First-principles data

Crystal & Symmetry & Case & Functional & Remark & Result & measured \\
\hline
Sc₄Ni₃PtSb₄ & P4̄3m, cubic & - & r²SCAN & - & average linear thermal expansion coefficient at 300 K 9.597 10⁻⁶/K; Grüneisen γ(300 K) 1.657; Cp(300 K) 284.5 J/(mol K); entropy at 298.15 K 377.0 J/(mol K) & - \\
3C-GeC & - & - & GGA-PBEsol & - & average linear thermal expansion coefficient at 300 K 3.490 10⁻⁶/K; Grüneisen γ(300 K) 0.843; Cp(300 K) 33.08 J/(mol K); entropy at 298.15 K 28.82 J/(mol K) & - \\
Mg₄Cu₄Sn₃Sb & P4̄3m, cubic & - & PET-OMAD-S (machine-learned potential) & - & average linear thermal expansion coefficient at 300 K 17.35 10⁻⁶/K; Grüneisen γ(300 K) 1.772; Cp(300 K) 291.7 J/(mol K); entropy at 298.15 K 414.2 J/(mol K) & - \\
rocksalt BaSe & Fm3̄m, cubic & - & PET-OMAD-S (machine-learned potential) & - & average linear thermal expansion coefficient at 300 K 15.09 10⁻⁶/K; Grüneisen γ(300 K) 1.521; Cp(300 K) 50.02 J/(mol K); entropy at 298.15 K 93.46 J/(mol K) & standard entropy 91 J/(mol K) (cubic) \\
chalcopyrite CuGaSe2 & I-42d & - & GGA-PBEsol & - & average linear thermal expansion coefficient at 300 K 7.789 10⁻⁶/K; Grüneisen γ(300 K) 0.905; Cp(300 K) 95.00 J/(mol K); entropy at 298.15 K 144.84 J/(mol K) & linear thermal expansion coefficient 5 10⁻⁶/K (chalcopyrite, along c) \\
half-Heusler TiIrSb & - & - & PET-OMAD-S (machine-learned potential) & - & average linear thermal expansion coefficient at 300 K 2.346 10⁻⁶/K; Grüneisen γ(300 K) 0.573; Cp(300 K) 70.38 J/(mol K); entropy at 298.15 K 100.05 J/(mol K) & - \\
rocksalt TiN & - & - & r²SCAN & - & average linear thermal expansion coefficient at 300 K 6.569 10⁻⁶/K; Grüneisen γ(300 K) 1.801; Cp(300 K) 37.50 J/(mol K); entropy at 298.15 K 29.94 J/(mol K) & linear thermal expansion coefficient 9.3 10⁻⁶/K (293 to 1273 K), heat capacity 8.9 cal/(mol K) (298 K), standard entropy 30.3 J/(mol K) (B1, 298.15 K) \\
akimotoite (MgSiO3) & R-3 & - & PET-OMAD-S (machine-learned potential) & - & average linear thermal expansion coefficient at 300 K 6.785 10⁻⁶/K; linear thermal expansivity normal to the c-axis at 300 K 6.211 10⁻⁶/K; c-axis coefficient of thermal expansion (CTE) at 300 K 7.933 10⁻⁶/K; Grüneisen γ(300 K) 1.311; Cp(300 K) 81.00 J/(mol K); entropy at 298.15 K 55.35 J/(mol K) & linear thermal expansion coefficient 8.13 10⁻⁶/K (298 to 876 K, X-ray cell volumes), linear thermal expansion coefficient 10 10⁻⁶/K (ilmenite, along c, 298 to 876 K), heat capacity 78 J/(mol K) (ilmenite, 300 K), standard entropy 53.7 J/(mol K) (298.15 K, thermal relaxation calorimetry); MgSiO3 (Pbca): Grüneisen parameter 1.05 (single crystal, 295 K) \\
zincblende MgSe & F4̄3m, cubic & - & PET-OMAD-S (machine-learned potential) & - & average linear thermal expansion coefficient at 300 K 5.915 10⁻⁶/K; Grüneisen γ(300 K) 0.537; Cp(300 K) 46.32 J/(mol K); entropy at 298.15 K 69.34 J/(mol K) & MgSe (rock salt, Fm-3m): heat capacity 47.98 J/(mol K) (298 K), standard entropy 62.76 J/(mol K) (298 K) \\
body-centered cubic Mo & - & - & PET-OMAD-S (machine-learned potential) & - & average linear thermal expansion coefficient at 300 K 5.466 10⁻⁶/K; Grüneisen γ(300 K) 1.684; Cp(300 K) 23.44 J/(mol K); entropy at 298.15 K 29.01 J/(mol K) & linear thermal expansion coefficient 5.3 10⁻⁶/K (bcc, 298 K), Grüneisen parameter 1.57 (bcc), heat capacity 24.1 J/(mol K), standard entropy 28.66 J/(mol K) (bcc, 298.15 K) \\
Sc4RuIr3 & Im-3m & - & PET-OMAD-S (machine-learned potential) & - & average linear thermal expansion coefficient at 300 K 8.747 10⁻⁶/K; Grüneisen γ(300 K) 1.752; Cp(300 K) 188.00 J/(mol K); entropy at 298.15 K 246.96 J/(mol K) & - \\
B4As3P & Cm & - & GGA-PBEsol & - & average linear thermal expansion coefficient at 300 K 3.440 10⁻⁶/K; Grüneisen γ(300 K) 0.726; Cp(300 K) 132.88 J/(mol K); entropy at 298.15 K 115.84 J/(mol K) & - \\
SrTl & Pm3̄m, cubic & - & GGA-PBEsol & - & average linear thermal expansion coefficient at 300 K 20.93 10⁻⁶/K; Grüneisen γ(300 K) 1.469; Cp(300 K) 51.56 J/(mol K); entropy at 298.15 K 109.72 J/(mol K) & - \\
chalcopyrite CdGeP₂ & - & - & r²SCAN & - & average linear thermal expansion coefficient at 300 K 5.443 10⁻⁶/K; Grüneisen γ(300 K) 0.739; Cp(300 K) 89.24 J/(mol K); entropy at 298.15 K 119.56 J/(mol K) & linear thermal expansion coefficient 3.2 10⁻⁶/K (300 K), standard entropy 135.6 J/(mol K) \\
VMoIr6 & Fm-3m & - & r²SCAN & - & average linear thermal expansion coefficient at 300 K 6.849 10⁻⁶/K; Grüneisen γ(300 K) 2.589; Cp(300 K) 196.48 J/(mol K); entropy at 298.15 K 270.64 J/(mol K) & - \\
CaMgTi₂O₆ & R3, rhombohedral & - & GGA-PBEsol & - & average linear thermal expansion coefficient at 300 K 7.962 10⁻⁶/K; Grüneisen γ(300 K) 1.268; Cp(300 K) 190.1 J/(mol K); entropy at 298.15 K 165.8 J/(mol K); mean clamped-ion dielectric constant 4.801; directionally averaged long-wavelength refractive index 2.191 & - \\
cubic ZrC & - & - & PET-OMAD-S (machine-learned potential) & - & average linear thermal expansion coefficient at 300 K 4.328 10⁻⁶/K; Grüneisen γ(300 K) 1.200; Cp(300 K) 38.24 J/(mol K); entropy at 298.15 K 34.48 J/(mol K) & linear thermal expansion coefficient 6.6 10⁻⁶/K (ceramic, mean up to this temperature), heat capacity 38 J/(mol K), standard entropy 33.3 J/(mol K) (cubic, 298 K) \\
Ir₂B₃ & P6₃/mmc, hexagonal & - & GGA-PBEsol & doubtful: differences from other cells or methods may come from unequal k-meshes, smearings or other settings & average linear thermal expansion coefficient at 300 K 5.519 10⁻⁶/K; Grüneisen γ(300 K) 1.625; entropy at 298.15 K 103.85 J/(mol K) & - \\
YVO4 & I41/amd & - & r²SCAN & - & average linear thermal expansion coefficient at 300 K 3.812 10⁻⁶/K; Grüneisen γ(300 K) 0.690; Cp(300 K) 110.76 J/(mol K); entropy at 298.15 K 113.04 J/(mol K) & linear thermal expansion coefficient 7.3 10⁻⁶/K, heat capacity 115 J/(mol K) (zircon, 298 K) \\
face-centered cubic Ru & - & - & PET-OMAD-S (machine-learned potential) & - & average linear thermal expansion coefficient at 300 K 7.327 10⁻⁶/K; Grüneisen γ(300 K) 2.462; Cp(300 K) 23.88 J/(mol K); entropy at 298.15 K 30.31 J/(mol K) & Ru (P63/mmc): linear thermal expansion coefficient 6.7 10⁻⁶/K (polycrystal, 273 to 373 K); Ru (cph, P63/mmc): heat capacity 23.3 J/(mol K) (273 K); Ru (hcp, P63/mmc): standard entropy 28.53 J/(mol K) (298 K) \\
B2 ScPt & - & - & GGA-PBEsol & - & average linear thermal expansion coefficient at 300 K 14.15 10⁻⁶/K; Grüneisen γ(300 K) 2.787; Cp(300 K) 50.24 J/(mol K); entropy at 298.15 K 86.68 J/(mol K) & - \\
Sr₃CaSe₄ & Pm3̄m, cubic & - & PET-OMAD-S (machine-learned potential) & - & average linear thermal expansion coefficient at 300 K 14.63 10⁻⁶/K; Grüneisen γ(300 K) 1.496; Cp(300 K) 197.36 J/(mol K); entropy at 298.15 K 320.32 J/(mol K) & - \\
zincblende SiGe & - & at 1.5 GPa & GGA-PBEsol & - & average linear thermal expansion coefficient at 300 K 3.513 10⁻⁶/K; Grüneisen γ(300 K) 0.543; Cp(300 K) 42.92 J/(mol K); entropy at 298.15 K 50.84 J/(mol K) & - \\
perovskite KTaO₃ & - & initial structure: P4mm & GGA-PBEsol & - & average linear thermal expansion coefficient at 300 K 6.613 10⁻⁶/K; Grüneisen γ(300 K) 1.535; Cp(300 K) 101.90 J/(mol K); entropy at 298.15 K 109.55 J/(mol K) & linear thermal expansion coefficient 6.7 10⁻⁶/K (cubic perovskite, single crystal), Grüneisen parameter 1.4 (cubic perovskite, 298 K), heat capacity 100 J/(mol K) (powder, 303.15 K, differential scanning calorimetry) \\
TaNb₃As₄ & C2, monoclinic & - & PET-OMAD-S (machine-learned potential) & - & average linear thermal expansion coefficient at 300 K 7.237 10⁻⁶/K; Grüneisen γ(300 K) 1.544; Cp(300 K) 186.48 J/(mol K); entropy at 298.15 K 234.80 J/(mol K) & - \\
A15 Nb₃Au & - & - & GGA-PBEsol & - & average linear thermal expansion coefficient at 300 K 7.534 10⁻⁶/K; Grüneisen γ(300 K) 1.909; Cp(300 K) 100.56 J/(mol K); entropy at 298.15 K 149.84 J/(mol K) & - \\
B2 YZn & Pm3̄m, cubic & at 1 GPa & GGA-PBEsol & - & average linear thermal expansion coefficient at 300 K 11.26 10⁻⁶/K; Grüneisen γ(300 K) 1.220; Cp(300 K) 50.50 J/(mol K); entropy at 298.15 K 83.06 J/(mol K) & - \\
zincblende InBi & - & - & GGA-PBEsol & - & average linear thermal expansion coefficient at 300 K 2.498 10⁻⁶/K; Grüneisen γ(300 K) 0.250; Cp(300 K) 49.06 J/(mol K); entropy at 298.15 K 103.08 J/(mol K) & InBi (P4/nmm): linear thermal expansion coefficient 60 10⁻⁶/K (along a, 300 K); InBi (B10 tetragonal, P4/nmm): Grüneisen parameter 0.6 (298 K, approximate value) \\
AlHF₂ & C2/c, monoclinic & - & r²SCAN & - & average linear thermal expansion coefficient at 300 K 18.87 10⁻⁶/K; Grüneisen γ(300 K) 0.828; Cp(300 K) 62.28 J/(mol K); entropy at 298.15 K 55.00 J/(mol K) & - \\
Cu3Au-type SnPt₃ & - & - & GGA-PBEsol & - & average linear thermal expansion coefficient at 300 K 11.54 10⁻⁶/K; Grüneisen γ(300 K) 3.162; Cp(300 K) 101.24 J/(mol K); entropy at 298.15 K 173.84 J/(mol K) & - \\
Ba2ZrNbO6 & Fm-3m & - & GGA-PBEsol & - & average linear thermal expansion coefficient at 300 K 6.823 10⁻⁶/K; Grüneisen γ(300 K) 1.460; Cp(300 K) 209.6 J/(mol K); entropy at 298.15 K 234.3 J/(mol K) & - \\
β-cristobalite SiO2 & I-42d & - & PET-OMAD-S (machine-learned potential) & - & average linear thermal expansion coefficient at 300 K 13.01 10⁻⁶/K; linear thermal expansivity normal to the c-axis at 300 K 18.22 10⁻⁶/K; c-axis coefficient of thermal expansion (CTE) at 300 K 2.581 10⁻⁶/K; Grüneisen γ(300 K) 0.489; Cp(300 K) 45.90 J/(mol K); entropy at 298.15 K 43.41 J/(mol K) & SiO2 (amorphous): linear thermal expansion coefficient 0.5 10⁻⁶/K (300 K); SiO2 (low quartz, P3121): linear thermal expansion coefficient 14 10⁻⁶/K (in the basal plane), linear thermal expansion coefficient 14 10⁻⁶/K (along c, 273 to 833 K); SiO2 (quartz α): heat capacity 44.43 J/(mol K); SiO2 (quartz, P3121): Grüneisen parameter 0.68, standard entropy 41 J/(mol K) (298 K) \\